harmonic phonons (r2SCAN+U+rVV10, with PBEsol+U's Born charges) run on Mn3Si4O12 (P-1, No. 2) finished: ratio of the lowest phonon gap's upper edge to its lower (1 if there is no gap) by r2SCAN+U = 1.03, zero-point energy by r2SCAN+U = 91.2 meV per atom, vibrational entropy at 298 K by r2SCAN+U = 277 J/(mol K), harmonic heat capacity at 298 K by r2SCAN+U = 308 J/(mol K)
r2SCAN+rVV10 run on amorphous Ge0.25Te0.4Se0.35 (remark: a learned potential made the glass) finished: vibrational entropy at 300 K = 5.32 k_B per atom, zero-point energy = 23.9 meV/atom
r2SCAN run on PbUO4 (Pbcm) finished: isochoric heat capacity (50 K) = 37.8 J/(mol K), isochoric heat capacity (100 K) = 71.4 J/(mol K), isochoric heat capacity (200 K) = 109.2 J/(mol K), isochoric heat capacity (298 K) = 126.0 J/(mol K), isochoric heat capacity (600 K) = 142.2 J/(mol K), isochoric heat capacity (1000 K) = 147.0 J/(mol K)
r2SCAN run on BaBeF4 (Pnma) finished: vibrational entropy (50 K) = 18.0 J/(mol K), vibrational entropy (100 K) = 51.6 J/(mol K), vibrational entropy (200 K) = 109.2 J/(mol K), vibrational entropy (298 K) = 152.4 J/(mol K), vibrational entropy (600 K) = 243.0 J/(mol K), vibrational entropy (1000 K) = 315.6 J/(mol K)
r2SCAN run on V4Pd (Fmmm, No. 69) finished: energy above hull = 48 meV/atom, cohesive energy = 4.65 eV/atom, states at Fermi level = 1.11 per eV per atom, unenhanced Sommerfeld coefficient = 13.05 mJ/(mol K²), density = 7.60 g/cm³
PBEsol+DMFT run on La2MnIr3P4 (P-4m2) finished: electronic heat capacity coefficient γ = 17.83 mJ/(mol K²)
r2SCAN run on Zn5Al3 (Cmmm, No. 65) finished: energy above hull = 42 meV/atom, cohesive energy = 2.22 eV/atom, states at Fermi level = 0.27 per eV per atom, unenhanced Sommerfeld coefficient = 5.20 mJ/(mol K²), density = 5.61 g/cm³
harmonic phonons in HSE06 (as a correction to r2SCAN's) run on corundum-type Mg4Ta2O9 (P-3c1) finished: vibrational entropy at 298 K by HSE06 = 246 J/(mol K), harmonic heat capacity at 298 K by HSE06 = 276 J/(mol K), ratio of the lowest phonon gap's upper edge to its lower (1 if there is no gap) by HSE06 = 1.21, highest phonon at Γ without the LO shift by HSE06 = 830 cm⁻¹, most imaginary phonon (negative, or 0 if there is none) by HSE06 = 0 cm⁻¹, lowest optical phonon at Γ (negative if imaginary) by HSE06 = 77 cm⁻¹ [measured: highest zone-centre phonon 823 cm⁻¹ (powder, 84 K, Raman scattering)]
r2SCAN run on Ni4CuN (C2/c) finished: energy above hull = 51 meV/atom, cohesive energy = 4.51 eV/atom, states at Fermi level = 0.56 per eV per atom, unenhanced Sommerfeld coefficient = 7.92 mJ/(mol K²), density = 8.56 g/cm³
r2SCAN run on AcTcPO (P4/nmm, No. 129) finished: energy above hull = 0.0 meV/atom, cohesive energy = 6.08 eV/atom, states at Fermi level = 0.50 per eV per atom, unenhanced Sommerfeld coefficient = 4.72 mJ/(mol K²), density = 8.10 g/cm³, formation energy with spin-orbit coupling = -2.077 eV/atom
r2SCAN run on TiMnNi2Ir2Al2 (P-4m2, No. 115) finished: energy above hull = 33 meV/atom, cohesive energy = 5.59 eV/atom, states at Fermi level = 0.39 per eV per atom, unenhanced Sommerfeld coefficient = 7.36 mJ/(mol K²), density = 10.31 g/cm³, formation energy with spin-orbit coupling = -0.749 eV/atom
r2SCAN, harmonic run on Ho6WO12 (R-3) finished: vibrational entropy at 298 K by r2SCAN = 414 J/(mol K), highest phonon at Γ without the LO shift by r2SCAN = 801 cm⁻¹, most imaginary phonon (negative, or 0 if there is none) by r2SCAN = 0 cm⁻¹, lowest optical phonon at Γ (negative if imaginary) by r2SCAN = 86 cm⁻¹, mean phonon frequency by r2SCAN = 329 cm⁻¹, zero-point energy by r2SCAN = 61.1 meV per atom
PBEsol+DMFT run on NbW (Cmmm, No. 65) finished: electronic heat capacity coefficient γ = 2.790 mJ/(mol K²)
r2SCAN run on Rb2InNp3O12 (C2/m, No. 12) finished: energy above hull = 48 meV/atom, cohesive energy = 5.47 eV/atom, states at Fermi level = 0.59 per eV per atom, unenhanced Sommerfeld coefficient = 25.0 mJ/(mol K²), density = 6.06 g/cm³, formation energy with spin-orbit coupling = -2.684 eV/atom
PBEsol run on PbTe (P63/mmc) finished: mean linear thermal expansion coefficient at 300 K = 17.35 10⁻⁶/K, thermal expansion coefficient across the c axis at 300 K = 19.38 10⁻⁶/K, thermal expansion coefficient along the c axis at 300 K = 13.27 10⁻⁶/K, mean Grüneisen parameter at 300 K = 1.819, heat capacity at constant pressure at 300 K = 50.80 J/(mol K), entropy at 298.15 K = 110.70 J/(mol K) [measured: PbTe (Fm-3m): linear thermal expansion coefficient 19.8 10⁻⁶/K (300 K), linear thermal expansion coefficient 19.8 10⁻⁶/K (298 K), heat capacity 12.08 cal/(mol K) (298 K), standard entropy 27.6 cal/(mol K) (single crystal, 298 K); PbTe (rocksalt, Fm-3m): Grüneisen parameter 2.03 (X-ray diffraction)]
PBEsol+DMFT run on TaAuPtPd (I-4m2, No. 119) finished: electronic heat capacity coefficient γ = 7.240 mJ/(mol K²)
r2SCAN+rVV10 run on amorphous Ti0.81Hf0.11Bi0.08O1.96 (remark: a learned potential made the glass) finished: vibrational entropy at 300 K = 2.19 k_B per atom, zero-point energy = 72.2 meV/atom
r2SCAN+U run on Lu2Mn2O7 (Fd-3m, No. 227) finished: isochoric heat capacity (50 K) = 30 J/(mol K), isochoric heat capacity (100 K) = 75 J/(mol K), isochoric heat capacity (200 K) = 156 J/(mol K), isochoric heat capacity (298 K) = 204 J/(mol K), isochoric heat capacity (600 K) = 253 J/(mol K), isochoric heat capacity (1000 K) = 266 J/(mol K)
r2SCAN run on amorphous Ni71Hf15Al14 (remark: a learned potential made the glass; some cells are partly ordered) finished: vibrational entropy at 300 K = 3.78 k_B per atom, zero-point energy = 35.6 meV/atom
r2SCAN run on Mg2Ni4Ga3 (Cmce, No. 64) finished: energy above hull = 63 meV/atom, cohesive energy = 3.70 eV/atom, states at Fermi level = 0.45 per eV per atom, unenhanced Sommerfeld coefficient = 9.63 mJ/(mol K²), density = 6.56 g/cm³
PBEsol+DMFT run on ordered W0.8Mo0.2Si2 (C2/m, No. 12) finished: electronic heat capacity coefficient γ = 0.519 mJ/(mol K²)
PBEsol+DMFT run on Pt3Rh (Pm-3m, No. 221) finished: electronic heat capacity coefficient γ = 20.584 mJ/(mol K²)
r2SCAN+rVV10 run on Y5Te7 (C2/m, No. 12) finished: energy above hull = 34 meV/atom, cohesive energy = 4.92 eV/atom, states at Fermi level = 0.23 per eV per atom, unenhanced Sommerfeld coefficient = 6.4 mJ/(mol K²), density = 5.81 g/cm³, formation energy with spin-orbit coupling = -1.640 eV/atom
r2SCAN run on V2Rh3Ir3 (Pm, No. 6) finished: energy above hull = 0.0 meV/atom, cohesive energy = 6.38 eV/atom, states at Fermi level = 0.44 per eV per atom, unenhanced Sommerfeld coefficient = 8.24 mJ/(mol K²), density = 15.08 g/cm³, formation energy with spin-orbit coupling = -0.497 eV/atom
a learned potential, harmonic, on a structure that the potential relaxed and DFT didn't run on Ag2SnSeS2 (Cmc21), element: Ag finished: ratio of the lowest phonon gap's upper edge to its lower (1 if there is no gap) by a learned potential = 1.35, zero-point energy by a learned potential = 29.0 meV per atom, vibrational entropy at 298 K by a learned potential = 249.0 J/(mol K), mean frequency of Ag's vibrations by a learned potential = 69 cm⁻¹
r2SCAN+rVV10 run on Cs2LiYbI6 (Fm-3m, No. 225) finished: energy above hull = 1 meV/atom, cohesive energy = 2.99 eV/atom, states at Fermi level = 0.67 per eV per atom, unenhanced Sommerfeld coefficient = 15.7 mJ/(mol K²), density = 4.87 g/cm³, formation energy with spin-orbit coupling = -1.575 eV/atom
r2SCAN run on Pt2Si3 (Pnma) finished: energy above hull = 14 meV/atom, cohesive energy = 5.61 eV/atom, states at Fermi level = 0.19 per eV per atom, unenhanced Sommerfeld coefficient = 2.30 mJ/(mol K²), density = 9.83 g/cm³, formation energy with spin-orbit coupling = -0.524 eV/atom
r2SCAN run on Bi4Au3O12 (Im-3, No. 204) finished: energy above hull = 23 meV/atom, cohesive energy = 3.57 eV/atom, states at Fermi level = 0.15 per eV per atom, unenhanced Sommerfeld coefficient = 6.5 mJ/(mol K²), density = 9.47 g/cm³, formation energy with spin-orbit coupling = -0.669 eV/atom
PBEsol run on Bi2O2Te (Fmmm, No. 69) finished: mean linear thermal expansion coefficient at 300 K = 17.51 10⁻⁶/K, mean Grüneisen parameter at 300 K = 2.163, heat capacity at constant pressure at 300 K = 117.90 J/(mol K), entropy at 298.15 K = 180.65 J/(mol K)
r2SCAN run on Sr3Cu2FeO9 (P-3m1, No. 164) finished: energy above hull = 73 meV/atom, cohesive energy = 4.69 eV/atom, states at Fermi level = 0.44 per eV per atom, unenhanced Sommerfeld coefficient = 15.6 mJ/(mol K²), density = 5.80 g/cm³
PBEsol+DMFT run on V2Pt(0 0 1) surface (I4/mmm, No. 139), film thickness 11.8 Å finished: electronic heat capacity coefficient γ = 17.853 mJ/(mol K²)
r2SCAN run on BaF (Fddd, No. 70) finished: isochoric heat capacity (50 K) = 20.6 J/(mol K), isochoric heat capacity (100 K) = 36.0 J/(mol K), isochoric heat capacity (200 K) = 45.6 J/(mol K), isochoric heat capacity (298 K) = 47.8 J/(mol K), isochoric heat capacity (600 K) = 49.4 J/(mol K), isochoric heat capacity (1000 K) = 49.6 J/(mol K)